Simulation summary

Task: estimate the r²SCAN result for chalcopyrite-ordered GaInAs2.
Answer: incompressibility 66 GPa

Q: What does PBEsol give for HgAl2S4 [I-4, #82]?
A: The incompressibility is 41 GPa.

Task: estimate the PBEsol result for fcc Ir [Fm-3m].
Answer: incompressibility 388 GPa
In experiments on it, the bulk modulus is 355 GPa (fcc).

Q: What does PET-OMAD-S (machine-learned potential) give for Cd3HgTe4 [P-43m, #215]?
A: The incompressibility is 40 GPa.

Q: What does PBEsol give for AlCo2Ag [P4/mmm, #123]?
A: The incompressibility is 173 GPa.

Q: What does r²SCAN give for Sc6BeZnN2 [Fm-3m]?
A: The incompressibility is 114 GPa.

Q: What does GFN1-xTB (tight binding) give for TiN [Fm-3m] (at 9 GPa)?
A: The incompressibility is 268 GPa.
Experiment gives TiN (cubic, Fm-3m) at ambient pressure a bulk modulus of 325 GPa.

Task: estimate the PBEsol result for CsCl-type CaCd.
Answer: incompressibility 36 GPa

Q: What does r²SCAN+rVV10 give for rutile (TiO2)?
A: The incompressibility is 241 GPa.
In experiments on it, the bulk modulus is 213 GPa (Hill average of measured elastic constants).

Task: estimate the r²SCAN result for Li4MoO5 [I4/m, #87].
Answer: incompressibility 98 GPa

Task: estimate the PBEsol result for RbKSn2O3 [R-3m, #166].
Answer: incompressibility 31 GPa

Task: estimate the PET-OMat-S (machine-learned potential) result for LaMgBN [P4/nmm, #129].
Answer: incompressibility 89 GPa

Task: estimate the PET-OMAD-S (machine-learned potential) result for ScAlN2 [P3m1, #156].
Answer: incompressibility 161 GPa

Q: What does r²SCAN give for W3MoSi8 [C222, #21]?
A: The incompressibility is 232 GPa.

Q: What does r²SCAN+rVV10 give for Ba2RhIrN2 [P42/mnm, #136]?
A: The incompressibility is 105 GPa.

Q: What does r²SCAN give for CuGaSnS4 [I-4, #82]?
A: The incompressibility is 45 GPa.